Calculated properties

- HfPt4 [I4/m]: SevenNet-l3i5 (machine-learned potential) C44 85.00 GPa, VRH Poisson's ratio 0.359, polycrystalline longitudinal sound velocity 3.955 km s⁻¹, polycrystalline transverse sound velocity 1.853 km s⁻¹, Debye characteristic temperature from elastic data 244.8 K
- YOsB2 [Pnma]: r2SCAN Vzz at the Y nucleus 3.17 ×10²¹ V/m², EFG asymmetry parameter η at the Y site 0.10, EFG asymmetry parameter η at the B site 0.88, magnitude of e²qQ/h at the B site 0.343 MHz, highest B NQR frequency 0.192 MHz
- tetragonal YCoSiN [P4/nmm]: r2SCAN 11 component of the elastic stiffness tensor in Voigt notation 246 GPa, 12 component of the elastic stiffness tensor in Voigt notation 117 GPa, 13 component of the elastic stiffness tensor in Voigt notation 127 GPa, 33 component of the elastic stiffness tensor in Voigt notation 343 GPa, 44 component of the elastic stiffness tensor in Voigt notation 84.7 GPa, 66 component of the elastic stiffness tensor in Voigt notation 107 GPa
- weberite-type Ag2NiGaF7: r2SCAN+U and HSE06 (remark: has imaginary modes) electronic contribution to the dielectric constant 2.48, refractive index 1.57, Δn 0.012, sub-bandgap reflectance 0.050, electronic polarizability volume 11.3 Å³ per formula unit, highest polar longitudinal optical phonon frequency 585 cm-1
- hexagonal TaVGe [P-62m]: r2SCAN intensity reflection coefficient at 450 nm 55 %, intensity reflection coefficient at 550 nm 58 %, intensity reflection coefficient at 633 nm 56 %, intensity reflection coefficient at 650 nm 57 %
- trigonal Ra2SrSe3 [P-3m1], hydrogen interstitial defect, in the growth that favours it most: r2SCAN+rVV10 with HSE06 band edges defect formation energy at mid-gap 1.67 eV
- SrFePtO6 [P312]: r2SCAN heat of formation -1.44 eV atom⁻¹
- FeCo2Ir [Fm-3m]: r2SCAN reflection dip wavelength λ_dip 440 nm, reflectivity at the dip wavelength 54 %
- FeIn2Te4 [I-42m]: r2SCAN+rVV10 largest local spin moment inside an integration sphere 3.34 μ_B
- cubic double perovskite Sr2AlTaO6: HSE06+BSE binding energy of the lowest zero-momentum exciton 0.732 eV, refractive index at 589 nm including excitonic effects 2.119
- β-Tm2Si2O7: r2SCAN volume per atom 12.6 Å^3/atom; vs expt.: volume = 12.69 Å³/atom (293 K, diffraction)
- BaTiSi3O9(11-20)/tantalum(V) nitride (110) interface: r2SCAN+rVV10 shortest nearest-neighbour distance across the interface 1.74 Å
- tetragonal Hf4PdAl [I422]: r2SCAN Re(ε) at 633 nm -8.6, ε2 at 633 nm 18
- monoclinic Cs4Al2O4(O2) [C2]: r2SCAN0 theoretical bandgap energy 4.35 eV
- SrNiTeO6 [P312]: r2SCAN and r2SCAN+U maximum Pockels coefficient r_max 1.03 pm/V, largest EO figure of merit n³r 12.7 pm/V, largest electro-optic n³r normalised to the permittivity along the field 1.13 pm/V
- Ga2SiTe [I-42d], temperature: 600, bands: hse06, carriers: holes, doping: 19: AMSET without the carriers' screening of phonons (r2SCAN's bands fitted to HSE06's, with spin-orbit coupling) p-type Seebeck coefficient S (10¹⁹ cm⁻³, 600 K, AMSET) 331 uV/K, AMSET power factor S²σ at optimal hole doping at 600 K 30.6 μW/(cm K²), peak thermoelectric power factor (PF) for holes along the most favorable axis calculated with AMSET at 600 K 31.7 μW/(cm K²), best-to-worst-axis S²σ ratio at 600 K from AMSET, at the hole concentration that maximises the best-axis S²σ 1.1, ZT_max (p-type, T = 600 K, κph assumed) 0.93
- Zr5Si3N [P63/mcm]: r2SCAN ρ (I ∥ a) at 300 K 110 μΩ·cm, c-axis resistivity at 300 K 44 μΩ·cm
- LaEu2PdPt2Pb3 [Amm2]: r2SCAN volume per atom 24.6 Å^3/atom
- V3Ta2TiC6 [P4mm]: SevenNet-0 (machine-learned potential) softest optical mode frequency at q = 0 (negative if unstable) 52.72 cm-1
- TiAs [P213], (001) surface, 10.0 Å film: HSE06 (remark: doubtful: it includes the strain energy of another functional's geometry) surface energy 1.22 J/m²
- tetragonal K2Sc2Bi2Se [I4/mmm]: r2SCAN+rVV10 Vzz at the Se nucleus -0.37 ×10²¹ V/m², EFG asymmetry parameter η at the Se site 0.00
- cubic Fr2ScInF6 [Fm-3m]: r2SCAN heat of formation -3.27 eV atom⁻¹
- magnesite (MgCO3) [R-3c], missing oxygen atom: r2SCAN with HSE06 band edges (+/2+) CTL above the VBM 2.09 eV, (+/2+) CTL below the CBM 5.08 eV, (0/+) CTL above the VBM 2.84 eV, (0/+) CTL below the CBM 4.32 eV, (−/0) CTL above the VBM 6.25 eV, (−/0) CTL below the CBM 0.92 eV
- tetragonal LaCu2(110) [I41/amd], 12.7 Å film: PET-OMAD-S (machine-learned potential) surface energy 0.71 J/m²
- scandium fluoride (100)/lead sulfide (100) interface: r2SCAN+rVV10 separation work 0.347 J/m², shortest nearest-neighbour distance across the interface 2.52 Å, interface dipole potential step ΔV 1.93 eV
- tetragonal Nb2Ni3RhAl6 [I4mm], at 10 GPa: r2SCAN lattice parameter a 4.022 Å, lattice parameter c 19.19 Å, theoretical density 6.703 g/cm3, mean nearest-neighbour (NN) spacing 2.508 Å, d_min(Ni–first shell) 2.428 Å, first-shell Ni bond distance (max.) 2.494 Å
- orthorhombic RuSi2 [Cmce], temperature: 300, mass of: Ru, mass: 90.0: Boltzmann equation in r2SCAN, with Ru's mass set to 90 relative coherence contribution to the lattice thermal conductivity at 300 K (BTE, r2SCAN, one element's mass changed) 2.33 %, 4-phonon to total scattering rate ratio τ_4ph⁻¹/τ_tot⁻¹ for heat-carrying modes with one element's mass rescaled (phonon BTE, r2SCAN, 300 K) 1.9 %, Λ50 at 300 K (phonon BTE, r2SCAN, mass of one element changed) 62.9 nm, lattice thermal conductivity along the a axis at 300 K from the Boltzmann transport equation in r2SCAN with the atomic mass of one element changed 22.26 W m⁻¹ K⁻¹, b-axis lattice thermal conductivity at 300 K (BTE, r2SCAN) with the atomic mass of one element changed 20.71 W m⁻¹ K⁻¹, phonon thermal conductivity in the c direction at 300 K from the BTE with r2SCAN force constants and one element assigned a different mass 20.06 W m⁻¹ K⁻¹
- Mn4Ni2GeSi [P-4m2]: r2SCAN saturation magnetisation μ_0M_s 0.074 T, Fermi-level spin polarization -19 %
- hexagonal Mg3BN3 [P63/m]: r2SCAN vibrational free energy at 50 K 91 meV per atom, vibrational free energy at 100 K 91 meV per atom, vibrational free energy at 200 K 86 meV per atom, vibrational free energy at 298 K 77 meV per atom, vibrational free energy at 600 K 15 meV per atom, vibrational free energy at 1000 K -118 meV per atom
- β-LaS2, phosphorus-on-sulfur substitution (site 2 of 3), 1 in 32: GAM (remark: doubtful) theoretical widest gap in the density of states around EF 0.724 eV
- hexagonal SrLaPt8B2 [P6/mmm]: r2SCAN (remark: metallic, and in good metals electrons carry most of the heat) ratio of bulk modulus to shear modulus 2.74, speed of sound (longitudinal) 4.28 km s⁻¹, transverse sound velocity 2.12 km s⁻¹, average acoustic velocity 2.38 km s⁻¹, Debye temperature (ΘD) 278 K, minimum lattice thermal conductivity κ_min 0.73 W m⁻¹ K⁻¹
- cubic Mn3Ge [Pm-3n]: r2SCAN (remark: the magnetic order is undecided) maximum local magnetic moment 3.28 μ_B, saturation magnetisation μ_0M_s 0.00 T, modulus of the electron spin polarization P(EF) 0.00 %, energy advantage of parallel spin alignment over the best alternative arrangement -87 meV per magnetic atom; vs expt.: Mn3Ge (D0_22, I4/mmm): saturation magnetisation = 0.09 T (298 K); Mn3Ge (hexagonal, breathing kagome, P63/mmc): ordered moment = 2.2 μB (for Mn, 10 K, polarized neutron diffraction)